crystal & space group & system & theory & remark & result & measured \\
\hline
rhombohedral Hf$_{2}$CS & R3m, no. 160 & - & DFT-r2SCAN & - & elastic constant (C11) 348 GPa; elastic constant (C12) 86.0 GPa; elastic constant (C13) 108 GPa; elastic constant (C33) 359 GPa; elastic constant (C44) 144 GPa; elastic constant (C14) -5.3 GPa & - \\
trigonal RuNi & P-3m1, no. 164 & - & PBEsol+DMFT & - & largest lasting moment of a d shell in the paramagnet 0.199 μB; largest instantaneous moment of a d shell 1.575 μB; mass enhancement of the quasiparticles 1.558 & - \\
cubic SiGe$_{2}$P$_{4}$ & Fd-3m, no. 227 & - & WC & - & volume 18.7 Å³/atom & - \\
hexagonal Laves phase YOs$_{2}$ & - & - & optB88-vdW & - & volume 18.0 Å³/atom & - \\
BaOs2Si2 & Fddd & - & revTPSS & - & formation energy -0.40 eV/atom & - \\
tetragonal LuSc$_{3}$S$_{4}$F$_{4}$ & I4mm, no. 107 & - & SevenNet-0+D3(BJ) (machine-learned potential) & - & transverse speed of sound in a polycrystal 2.973 km/s; elastic Debye temperature 411.8 K & - \\
monoclinic TaNb$_{3}$PN$_{3}$ & Cm, no. 8 & - & DFT (LDA) & - & volume 11.7 Å³/atom & - \\
monoclinic C$_{24}$H$_{16}$N$_{2}$ & Cm, no. 8 & - & r2SCAN+rVV10 & - & shear modulus 5.5 GPa; Young's modulus 14.6 GPa; Poisson ratio 0.32; density 1.42 g/cm³; hydrostatic bulk modulus 12.6 GPa; universal anisotropy index 2.1 & - \\
Cu(001) on AlF3(11−20) (rhombohedral trifluoride structure) & - & - & r2SCAN+rVV10 & - & spacing 2.40 Å & - \\
orthorhombic CH$_{3}$Cl & Cmc2$_{1}$, no. 36 & - & r2SCAN+rVV10 & - & elastic constant (C11) 19.0 GPa; elastic constant (C12) 2.5 GPa; elastic constant (C13) 7.5 GPa; elastic constant (C22) 20.9 GPa; elastic constant (C23) 8.5 GPa; elastic constant (C33) 15.7 GPa & - \\
orthorhombic Ho$_{2}$Rh$_{3}$Ga$_{5}$ & Ibam, no. 72 & - & DFT-r2SCAN & - & bulk modulus 132 GPa & - \\
a-Si–Se (46 at.% Si and 54 at.% Se) & - & - & r2SCAN with HSE06's shift & a learned potential made the glass & refractive index at 1550 nm 2.411 & - \\
hexagonal Ba$_{3}$CoSb$_{2}$O$_{9}$ & P6$_{3}$/mmc, no. 194 & - & DFT-HSE06 & - & sizes of the largest moments within atomic spheres (Co) 2.65 μB & ordered moment 1.35 μB (6-layer polytype, for Co, 2.3 K, powder neutron diffraction) \\
monoclinic C$_{18}$H$_{10}$Cl$_{2}$N$_{2}$ & P2$_{1}$/c, no. 14 & - & r2SCAN+rVV10 & - & electrons per atom (filled shells, C 2p) 2.7; band centre from the valence band top (filled shells, C 2p) -5.47 eV; electrons per atom (filled shells, H 1s) 0.6; band centre from the valence band top (filled shells, H 1s) -6.85 eV; electrons per atom (filled shells, N 2p) 3.6; band centre from the valence band top (filled shells, N 2p) -6.53 eV & - \\
orthorhombic Cu$_{2}$CdSiSe$_{4}$ & Pmn2$_{1}$, no. 31 & - & r2SCANh & - & net magnetic moment 0.00 μB/atom & - \\
orthorhombic Cs$_{2}$UAs$_{2}$O$_{9}$ & Pmmn, no. 59 & - & DFT-r2SCAN & - & hole mass (along b) 8.2 m_e; hole mass (along a) 17 m_e; hole mass (along c) 20 m_e & - \\
Ti3NbSe8 & P-6m2 & - & HSE06+D3(BJ) & doubtful: it includes the strain energy of another functional's geometry & formation energy -1.10 eV/atom & - \\
rhombohedral Li$_{2}$AgPuCl$_{6}$ & R3, no. 146 & - & r2SCAN+U & - & mean Bader charge (Li) 0.92 e; mean Bader charge (Ag) 0.65 e; mean Bader charge (Pu) 2.07 e; mean Bader charge (Cl) -0.76 e & - \\
orthorhombic MgPd$_{14}$As & Amm2, no. 38 & - & DFT-r2SCAN & - & field gradient Vzz (Mg) -1.03 ×10²¹ V/m²; field gradient's asymmetry (Mg) 0.96; quadrupole coupling size (Mg) 4.94 MHz; highest NQR line (Mg) 1.31 MHz; field gradient Vzz (As) 5.24 ×10²¹ V/m²; field gradient's asymmetry (As) 0.45 & - \\
orthorhombic TaVB$_{3}$ & Cmcm, no. 63 & - & DFT-r2SCAN & - & resistivity times mean free path along worst axis 13.7 ×10⁻¹⁶ Ω m² & - \\
cubic NbNi$_{4}$Al & F-43m, no. 216 & - & MS-PBEl & - & volume 12.1 Å³/atom & - \\
CuAg3Zn2Si2S8 & P1 & +2% uniaxial strain along [010] & MACE-MPA-0+D3(BJ) (machine-learned potential) & - & volume 20.0 Å³/atom & - \\
monoclinic Sc$_{2}$ZnGa$_{2}$ & C2/m, no. 12 & - & DFT-r2SCAN & - & states at the Fermi level per eV per atom of its element (Sc 3d) 0.76; states at the Fermi level per eV per atom of its element (Zn 3d) 0.014; states at the Fermi level per eV per atom of its element (Ga 4s) 0.014; states at the Fermi level per eV per atom of its element (Ga 4p) 0.21 & - \\
rhombohedral Hf$_{8}$CrB$_{18}$ & R-3m, no. 166 & - & DFT-r2SCAN & - & largest atomic moment 2.56 μB; magnetisation 0.11 T; size of the spin polarisation at Fermi level 66 %; lead of parallel spins over the best other order 46 meV per magnetic atom & - \\
PtAu4 & I4/m & - & DFT-r2SCAN & - & interband ε2 (0.5 eV) 21; interband ε2 (0.75 eV) 7.1; interband ε2 (1 eV) 8.2; interband ε2 (1.25 eV) 12; interband ε2 (1.5 eV) 12; interband ε2 (2 eV) 14 & - \\
rhombohedral RbNaSn$_{2}$Br$_{6}$ & R3, no. 146 & - & r2SCAN+rVV10 & - & calculated least direct gap 1.99 eV; calculated band gap with spin-orbit coupling 1.68 eV & - \\
cubic lanthanum aluminate (110) covered by monoclinic zirconium triselenide (001) & - & - & r2SCAN+rVV10 with HSE06 band edges & - & valence offset (film less substrate) 1.33 eV; conduction offset (film less substrate) -2.59 eV & - \\
tetragonal Hf$_{2}$Pt$_{3}$ & I4/mmm, no. 139 & (112) surface & DFT-r2SCAN & - & work function 4.12 eV & - \\
monoclinic Ge$_{2}$BiSbSe$_{5}$ & Cm, no. 8 & - & DFT-HSE06 & - & formation energy -0.22 eV/atom & - \\
orthorhombic Mg$_{2}$SnO$_{4}$ & Pbam, no. 55 & holes & r2SCAN+SOC & - & Seebeck coefficient at 900 K (doping 1e+18 per cm³) 836 μV/K; Seebeck coefficient at 900 K (doping 1e+19 per cm³) 638 μV/K; Seebeck coefficient at 900 K (doping 1e+20 per cm³) 440 μV/K; Seebeck coefficient at 900 K (doping 1e+21 per cm³) 248 μV/K & - \\
monoclinic CuC$_{4}$N$_{2}$H$_{4}$Cl$_{2}$ & C2/m, no. 12 & at 6 GPa & r2SCAN+D3(BJ) & - & longest distance from N to its first shell of neighbours 1.331 Å; change in volume -14.17 % & - \\
CrB-type ZrPd & - & - & DFT (LDA) & - & volume 18.0 Å³/atom & - \\